DFT results

NaAg2CeCl8 (space group P2/m, monoclinic)
functional: r²SCAN+rVV10
energy above the convex hull: 42 meV/atom
crystal binding energy relative to isolated atoms: 3.40 eV per atom
crystal density: 3.56 g/cm3

cubic ordered Ti$_{3}$Al$_{0.5}$In$_{0.5}$N (space group Fm$\bar{3}$m)
functional: PET-OMAD-S (machine-learned potential)
ω$_{max}$(Γ) of the simulation cell: 636.6 1/cm
mixing enthalpy with respect to Pm$\bar{3}$m Ti$_{3}$InN and Pm$\bar{3}$m Ti$_{3}$AlN: 3.423 meV/atom

MgAl2O4 spinel (space group Fd-3m)
functional: the RPA on formation and cohesion (on r²SCAN's orbitals)
cohesive energy E$_{coh}$ from ACFDT-RPA: 5.88 eV per atom
random-phase-approximation (RPA) formation energy: -3.36 eV per atom
experiment: cohesive energy = 6.101 eV per atom, formation enthalpy = -549.5 kcal/mol (spinel, 298.15 K, activity-corrected Al-Mg melt equilibrium)

AlGaN$_{2}$ (10$\bar{1}$0)/ErGa$_{2}$ interface
functional: r²SCAN with HSE06 band edges
remark: this method failed its lab check; 4f levels left out
Φ$_{Bn}$: 1.47 eV
Φ$_{Bp}$: 2.71 eV

NaGaTe2 (space group I4/mcm)
functional: r²SCAN+rVV10 shifted to the HSE06 gap
calculated excess of the optical onset over the energy gap: 1.32 eV
direct absorption edge (α = 10 μm⁻¹): 2.46 eV
direct contribution to the absorption coefficient at 589 nm: 0.27 per μm
photovoltaic efficiency limit of a 0.5 μm film from direct optical transitions: 6.2 %

tetragonal Os$_{6}$Th$_{2}$Sr$_{2}$NaSi$_{6}$ (space group I4/mmm)
functional: r²SCAN
net magnetization: 0.00 Bohr magnetons per atom

Ca16Mg12Zn (space group Cm)
functional: r²SCAN
Ca 3d partial density of states at the Fermi level per eV per Ca atom: 0.80
Zn 3d partial density of states at the Fermi level per eV per Zn atom: 0.004

monoclinic CdCu$_{2}$GeSe$_{2}$S$_{2}$ (space group C2), Mg incorporated on the Cu sublattice, defect formation energy minimized over growth conditions
functional: r²SCAN with HSE06 band edges
formation energy for E$_{F}$ in the middle of the band gap: 0.57 eV

monoclinic Na$_{2}$Zn(OH)$_{4}$ (sodium tetrahydroxidozincate) (space group P2$_{1}$/c)
functional: r²SCAN
C$_{44}$: 23.7 GPa
C$_{55}$: 16.5 GPa
C$_{66}$: 17.6 GPa
C$_{15}$: 3.1 GPa
C$_{25}$: 3.3 GPa
C$_{35}$: -4.2 GPa

KSn(SO4)F (space group P-1)
functional: r²SCAN
max. phonon frequency: 1219 1/cm
maximum ω$_{LO}$(Γ): 1218 1/cm
first moment of the normalized phonon density of states: 383 1/cm
first-moment Debye temperature: 735 K
largest gap in the phonon spectrum: 325 1/cm
zero-point energy: 71.2 meV/atom

monoclinic VBa$_{2}$Se$_{4}$ (space group P2$_{1}$/m)
functional: r²SCAN+U+rVV10
remark: without LO-TO splitting
highest-frequency Γ mode without LO–TO splitting: 372 1/cm

beta-calcium tetraborate, O interstitial
functional: r²SCAN with HSE06 band edges
remark: further charges may be stable
(+/0) level relative to the valence band maximum: 1.61 eV
(+/0) level's depth below the conduction band minimum: 6.98 eV
(0/-) level relative to the valence band maximum: 4.15 eV
(0/-) level's depth below the conduction band minimum: 4.44 eV
(-/2-) level relative to the valence band maximum: 4.47 eV
(-/2-) level's depth below the conduction band minimum: 4.12 eV

(11$\bar{2}$0) rhombohedral Al$_{2}$IrLa surface (space group R3m), 10.9 Å thick
functional: vdW-DF3-opt2
workfunction: 3.97 eV

La8GeSe4S3 (space group R-3m), neutral Se vacancy (site 1 of 2), 32-atom cell
functional: r²SCAN+D3(BJ)
DOS within ~0.4 eV of E$_{F}$: 0.527 states/eV per atom

tetragonal Bi$_{2}$Ba$_{3}$O$_{7}$ (space group I4/mmm)
functional: r²SCAN
spectral position of the reflectivity minimum: 700 nm
dip reflectivity R$_{dip}$: 2 %

triclinic SnP$_{2}$O$_{7}$ (stannic pyrophosphate) (space group P$\bar{1}$)
functional: r²SCAN
dE_g/dP: 101 meV/GPa
calculated ∂E$_{g}$/∂(ln V): -4.22 eV
hydrostatic bulk modulus: 41.9 GPa

Ba2Cu2CoO2S2 (space group I4/mmm)
functional: r²SCAN
Ba-projected mean phonon frequency: 105 1/cm
Cu-projected mean phonon frequency: 89 1/cm
Co-projected mean phonon frequency: 199 1/cm
O-projected mean phonon frequency: 326 1/cm
S-projected mean phonon frequency: 218 1/cm

Cs2MgGeTe4 (space group Fddd)
functional: r²SCAN+rVV10
net magnetization: 0.00 Bohr magnetons per atom

orthorhombic Sn$_{4}$RuLa$_{2}$ (space group Amm2)
functional: r²SCAN
DOS at the Fermi level: 0.72 per eV per atom

triclinic C$_{17}$H$_{14}$CuN$_{5}$S (space group P$\bar{1}$)
functional: r²SCAN+rVV10
average volume of copper atoms by Bader partitioning: 14.1 Å3
average volume of carbon atoms by Bader partitioning: 10.0 Å3
average volume of nitrogen atoms by Bader partitioning: 13.9 Å3
average volume of hydrogen atoms by Bader partitioning: 6.5 Å3
average volume of sulfur atoms by Bader partitioning: 28.9 Å3

monoclinic Hf$_{3}$ScN$_{5}$ (space group P2$_{1}$/m)
functional: r²SCAN
formation energy: -1.86 eV per atom

triclinic C$_{22}$H$_{12}$N$_{2}$O$_{2}$S (space group P$\bar{1}$), pressure: 4 GPa
functional: PET-OMat-S+D3(BJ) (machine-learned potential)
atomic volume: 8.3 Å3/atom
experiment: C22H12N2O2S (P-1) at ambient pressure: volume = 10.21 Å³/atom (173 K, diffraction)

orthorhombic Zr$_{2}$MgO$_{5}$ (space group Cmcm)
functional: diffusion Monte Carlo on cohesion (with LDA's fixed nodes)
DMC cohesive energy: 6.94 eV per atom

monoclinic Au$_{2}$Cu$_{3}$Ni$_{2}$ (space group C2/m)
functional: r²SCAN
Ni 3d electron count per atom (filled states): 8.9
Ni 3d-band center vs. E$_{F}$ (occupied states): -1.49 eV
Cu 3d electron count per atom (filled states): 9.8
Cu 3d-band center vs. E$_{F}$ (occupied states): -2.67 eV
Au 5d electron count per atom (filled states): 9.7
Au 5d-band center vs. E$_{F}$ (occupied states): -5.12 eV